DFT results

formula, symmetry, case, experiment, method, result
Cr5Se8, C2/m, -, -, r²SCAN, average volume of chromium atoms by Bader partitioning 10.6 Å^3; average volume of selenium atoms by Bader partitioning 26.7 Å^3
LiAlO2, P41212, -, "thermal conductivity = 13.5 W/(m K) (300 K, experimental value quoted from Ortiz et al.)", Boltzmann equation in r2SCAN, "fractional contribution of intermode tunnelling to κ_ph at T = 300 K from the phonon Boltzmann equation in r2SCAN 2.77 %; lattice thermal conductivity anisotropy κ_max/κ_min at 300 K (r2SCAN) 1.25; lattice thermal conductivity along the least conductive direction at 300 K (r2SCAN) 17.2 W/m·K; mean relative phonon linewidth at 300 K (r2SCAN) 1.2 %; r2SCAN BTE lattice thermal conductivity at 300 K, averaged over x, y and z 18.66 W/m·K"
Li2WO4, R-3, -, -, r²SCAN, shortest W–O bond length 1.78 Å; shortest Li–O bond length 1.93 Å
tetragonal ThMoTcGe2, I-4m2, -, -, GGA-PBEsol, volume 18.5 Å3/atom
rhombohedral GdI, R-3m, -, -, r2SCAN+rVV10, reflectivity at 450 nm 28 %; reflectivity at 550 nm 29 %; reflectivity at 633 nm 28 %; reflectivity at 650 nm 27 %
trigonal Mg3Cd2ZnSe6, P3m1, -, -, GGA-PBEsol, bulk modulus K 51 GPa
orthorhombic YbPt2Si, Pnma, -, -, r²SCAN, shortest Pt–Si bond length 2.46 Å; shortest Yb–Si bond length 2.93 Å
monoclinic Tl2GeCl2F4, C2/m, -, -, r2SCAN+rVV10, average volume of thallium atoms by Bader partitioning 27.9 Å^3; average volume of germanium atoms by Bader partitioning 6.3 Å^3; average volume of chlorine atoms by Bader partitioning 25.5 Å^3; average volume of fluorine atoms by Bader partitioning 14.5 Å^3
rhombohedral TaS2 (tantalum(IV) sulfide), R-3m, strained +6.75% in shear between [11-20] and [1-100], -, HSE06+D3(BJ), frequency of the lowest Γ-point optical mode (negative values denote imaginary frequencies) 237.3 1/cm
Zr5Al4, P63/mcm, -, -, r²SCAN, lightness (L*) 77; colour parameter a* 1; CIE 1976 b* coordinate 5; CIELAB chroma 5
rhombohedral YOF, R-3m, N on O's site, -, DD-RSH-CAM, luminescence band width at 300 K for capture of an electron by the defect with charge 0 0.71 eV
La3Co2Ge4, C2/m, -, -, r²SCAN, La-5d N(E_F) per eV per La atom 0.58; La-4f N(E_F) per eV per La atom 0.081; Co-3d N(E_F) per eV per Co atom 0.75; Ge-4s N(E_F) per eV per Ge atom 0.022; Ge-4p N(E_F) per eV per Ge atom 0.22
hexagonal HfPtNiGa, P-6m2, -, -, TM, DOS within ~0.2 eV of E_F 0.506 states/eV per atom
NbZn5, Cmmm, -, -, r²SCAN, Nb-4d N(E_F) per eV per Nb atom 0.96; Zn-3d N(E_F) per eV per Zn atom 0.010
rhombohedral Al2S3 (aluminium sulphide), R-3c, -, -, r²SCAN, electron density-of-states effective mass 0.78 m₀; 300 K effective density of conduction-band states N_C 1.7e+19 per cm³; spacing of the two lowest CBs 0.47 eV; hole effective mass m_p* 0.92 m₀; hole density-of-states effective mass 2.9 m₀; effective density of states in the valence band at 300 K 1.3e+20 per cm³
ScZrRh2, Fm-3m, -, -, r²SCAN, frequency of the lowest Γ-point optical mode (negative values denote imaginary frequencies) 119.6 1/cm